Calculated properties

r²SCAN+U gives BaSrNiWO6 (F-43m) a formation enthalpy of -2.61 eV/atom.
r²SCAN+rVV10 predicts that trigonal Pr$_{2}$SeS$_{2}$ (P$\bar{3}$m1) has a formation enthalpy of -2.31 eV/atom.
HSE06 hybrid DFT predicts that orthorhombic ordered SnS$_{0.25}$Se$_{0.75}$ (Pmmm) has a formation enthalpy of -0.38 eV/atom.
r2SCAN meta-GGA predicts that orthorhombic NiFe$_{2}$O$_{4}$ (Imma) has a formation enthalpy of -1.56 eV/atom. Experimentally, NiFe2O4 (alloy, Fd-3m) has a formation enthalpy of -1071 kJ/mol (298.15 K, assessed experimental thermochemistry).
r2SCAN meta-GGA predicts that monoclinic KCN (Cc) has a formation enthalpy of -0.38 eV/atom. In the lab, KCN (Fm-3m) shows a formation enthalpy of -112 kJ/mol (298 K).
vdW-DF-C09 predicts that tetragonal CaMg$_{2}$Au$_{2}$ (I4/mmm) has a formation enthalpy of -0.59 eV/atom.
GGA-PBEsol gives rhombohedral Ti$_{3}$N$_{2}$ (R$\bar{3}$c) a formation enthalpy of -1.63 eV/atom.
r2SCAN meta-GGA gives tetragonal Y$_{2}$MgCo (P4/mmm) a formation enthalpy of -0.14 eV/atom.
SevenNet-0 (machine-learned potential) predicts that hexagonal YRh (P6$_{3}$/mmc) has a formation enthalpy of -0.75 eV/atom. Experiment gives YRh (Pm-3m) a formation enthalpy of -152 kJ/mol (298 K, high temperature calorimetry).
r2SCAN meta-GGA gives Cs2RbGdF6 (Fm-3m) a formation enthalpy of -3.51 eV/atom.
r2SCAN meta-GGA predicts that tetragonal RuOs$_{2}$Al$_{2}$Ge$_{3}$ (P$\bar{4}$n2) has a formation enthalpy of -0.31 eV/atom.
r2SCAN meta-GGA predicts that cubic ScFeRh$_{2}$ (Fm$\bar{3}$m) has a formation enthalpy of -0.61 eV/atom.
r2SCAN meta-GGA predicts that Pt2V8O15 (C2/c) has a formation enthalpy of -2.18 eV/atom.
r²SCAN+rVV10 gives triclinic C$_{16}$H$_{24}$B$_{2}$P$_{2}$ (P$\bar{1}$) a formation enthalpy of -0.07 eV/atom.
r2SCAN meta-GGA predicts that URh₂Si₂ (I4/mmm, No. 139) has a formation enthalpy of -0.98 eV/atom.
vdW-DF2 predicts that Sn2Sc2Te5 (P-3m1) has a formation enthalpy of -0.82 eV/atom.
r2SCAN meta-GGA gives Sb4O7 (P-1) a formation enthalpy of -1.41 eV/atom.
r²SCAN+D3(BJ) gives monoclinic V$_{2}$Pt$_{2}$S$_{6}$TeSe (Cm) a formation enthalpy of -0.70 eV/atom.
r2SCAN meta-GGA predicts that tetragonal Mn$_{2}$NiGa has a formation enthalpy of -0.26 eV/atom.
r2SCAN meta-GGA predicts that cubic Ba$_{2}$NdSbO$_{6}$ (Fm$\bar{3}$m) has a formation enthalpy of -2.85 eV/atom.
r2SCAN meta-GGA predicts that cubic Sc$_{2}$RuLi (Fm$\bar{3}$m) has a formation enthalpy of -0.36 eV/atom.
r2SCAN meta-GGA gives tetragonal RbNa$_{2}$TaO$_{4}$ (I$\bar{4}$2m) a formation enthalpy of -2.45 eV/atom.
rMS-RPBEl predicts that tetragonal ScCu$_{2}$Ag$_{2}$Sn (P$\bar{4}$m2) (2/2 SL) (remark: doubtful: it includes the strain energy of another functional's geometry) has a formation enthalpy of -0.17 eV/atom.
r2SCAN meta-GGA predicts that Sc5Pd4Ga (P4/mmm) has a formation enthalpy of -0.86 eV/atom.